Calculations on FeP4 [C2221] with r2SCAN yield a mean Bader charge (Fe) of 0.35 e and a mean Bader charge (P) of -0.09 e. Calculations on the S vacancy in tetragonal Cd$_{5}$TeS$_{4}$ [I$\bar{4}$m2] (4f position, fractional coordinates 0, 0.5, 0.64) with r2SCAN+rVV10 with HSE06 band edges yield a transition level above valence band (+2/0) of 0.51 eV and a transition level below conduction band (+2/0) of 0.87 eV. With r2SCAN+rVV10, we obtain for tetragonal TlSe [I4/mcm] a distance to the next valence band of 1.03 eV. With LDA, we obtain for CaH2 [Fm-3m] a volume of 12.4 Å³ per atom. When CaH2 (Pnma) is measured, the volume is 12.23 Å³/atom (293 K, diffraction). With r2SCAN, we obtain for tetragonal Ca$_{3}$BN$_{3}$ [P4/mmm] a lattice thermal conductivity along a at 300 K by the Boltzmann equation in r2SCAN of 13.23 W/(m K), a lattice thermal conductivity along b at 300 K by the Boltzmann equation in r2SCAN of 13.23 W/(m K), a lattice thermal conductivity along c at 300 K by the Boltzmann equation in r2SCAN of 5.15 W/(m K), a free path beyond which half of the heat is carried at 300 K by the Boltzmann equation in r2SCAN of 19.2 nm, a mean lattice thermal conductivity with one isotope of each element at 300 K by the Boltzmann equation in r2SCAN of 10.78 W/(m K) and a share of the heat-carrying phonons' scattering that is by four-phonon collisions at 300 K by the Boltzmann equation in r2SCAN of 17.6 %. Calculations on rhombohedral Na$_{6}$SbF$_{12}$ [R$\bar{3}$] with HSE06 yield a theoretical gap of one spin of 6.15 eV. With HSE06, we obtain for monoclinic Co$_{2}$Pt$_{4}$CuAl [Cm] a density of states within about 0.2 eV of the Fermi level of 0.373 states/eV per atom, a spin polarisation near the Fermi level of -7.48 % and a largest spin moment on one atom of 2.447 μB. With PBEsol, we obtain for trigonal LiSrCuF$_{6}$ [P312] a lowest optical phonon at the zone centre (negative if imaginary) of 84.95 cm⁻¹.